r2SCAN predicts that intermetallic Zr3Au2In (space group P4/mmm) (+2% uniaxial strain along [001], other dimensions held) has a calculated bandgap energy of 0.00 eV. HSE06 gives a random alloy of Ba2Sn0.389Zr0.611O4 (space group I4/mmm) a calculated bandgap energy of 4.97 eV. HSE06 predicts that CsNaTiSe3 (cesium sodium titanium selenide) (space group Cmcm) has a calculated bandgap energy of 1.84 eV. HSE06 predicts that the (100) surface plane of Y2AuSi2 (yttrium gold silicide) (space group P4/mbm) (13.6 Å film) has a calculated bandgap energy of 0.00 eV. G0W0 from HSE06 gives Pd(IO3)2 (palladium(II) iodate) (space group Pbca) (on the r2SCAN+rVV10 structure) a calculated bandgap energy of 3.60 eV. HISS predicts that Ti2Nb2MoNi (space group P4mm) (+3% biaxial strain in the (110) plane) has a calculated bandgap energy of 0.00 eV. GW (G0W0 from HSE06) gives Ba2BiTaO6 (barium bismuth tantalum oxide) (space group C2/m) (+1.5% uniaxial strain along [001]) a calculated bandgap energy of 3.73 eV. In experiments on Ba2BiTaO6 (R-3), the band gap is 3.2 eV (film, 40 nm, optical absorption). evGW@r2SCAN gives Rb2SrSn2S4 (rubidium strontium tin sulfide) (space group C2/m) (+2% biaxial strain in the (001) plane) a calculated bandgap energy of 2.08 eV. r2SCAN predicts that 1T-TiTe2 (space group P-3m1) has a calculated bandgap energy of 0.00 eV. In experiments on it, the band gap is 0 eV (metallic, no gap). r2SCAN+rVV10 predicts that Li2BeGe (lithium beryllium germanide) (space group F-43m) has a calculated bandgap energy of 0.44 eV. HSE06 predicts that C7H3AgN2O2S (space group P2_1/c) has a calculated bandgap energy of 2.99 eV. SG4 predicts that Ag4Te3SeS2 (space group Cm) has a calculated bandgap energy of 0.00 eV.